Q: What does DFT-LDA give for Al2LuLaO6 [Imm2] (lattice parameters set to LaScAl2O6 values)?
A: The computed band-gap energy is 4.39 eV.

Q: What does r2SCAN+D4 give for BiAgSeS [Cmc21]?
A: The computed band-gap energy is 1.26 eV.

Task: estimate the HSE06 hybrid DFT result for Tl2Se3P2F12 [P1].
Answer: computed band-gap energy 2.51 eV

Task: estimate the HSE06@PBE result for BAlN2 [P-4m2] (under biaxial strain of -0.5% in the (001) plane).
Answer: computed band-gap energy 4.48 eV

Task: estimate the r2SCAN meta-GGA result for CrMoC [Pna21].
Answer: computed band-gap energy 0.00 eV

Task: estimate the r2SCANh result for ZnNaAs [P4/nmm].
Answer: computed band-gap energy 1.45 eV

Task: estimate the r2SCAN meta-GGA result for WVCO [R3m].
Answer: computed band-gap energy 0.00 eV

Task: estimate the GW (G0W0@PBE) result for BN [Fmm2].
Answer: computed band-gap energy 5.03 eV
Measurements on BN (phase not stated) find a band gap of 6.4 eV (300 K, indirect).

Task: estimate the r2SCAN meta-GGA result for the (101) surface of LaFeSi [P4/nmm] (10.5 Å film) (remark: doubtful).
Answer: computed band-gap energy 0.00 eV

Task: estimate the GGA-PBEsol result for SrB2SnO6 [R-3] (lattice parameters set to CaB2SnO6 values).
Answer: computed band-gap energy 4.37 eV

Q: What does GW (G0W0@PBEsol) give for wurtzite BeO?
A: The computed band-gap energy is 10.37 eV.
In experiments on it, the band gap is 10.6 eV.

Task: estimate the PBE0@PBE result for zinc-blende ZnS [F-43m] (-0.8% biaxial strain in the (001) plane).
Answer: computed band-gap energy 4.18 eV
When unstrained ZnS (zincblende, F-43m) is measured, the band gap is 3.66 eV (300 K).

Task: estimate the GGA-PBEsol result for 2H delafossite GaCuO2.
Answer: computed band-gap energy 0.95 eV
In the lab, GaCuO2 (delafossite) shows an optical gap of 3.6 eV (direct absorption edge).

Q: What does GGA-PBE give for SrAuSi [P-6m2]?
A: The computed band-gap energy is 0.00 eV.

Task: estimate the HSE06 hybrid DFT result for Rb6(TeO3)TeF2 [P3m1].
Answer: computed band-gap energy 3.02 eV

Task: estimate the rVV10 result for Ir2Sr [Fd-3m] (+3% biaxial (001) strain at constant perpendicular cell length).
Answer: computed band-gap energy 0.00 eV
As measured, unstrained Ir2Sr (Fd-3m) has a band gap of 0 eV (a metal, no gap).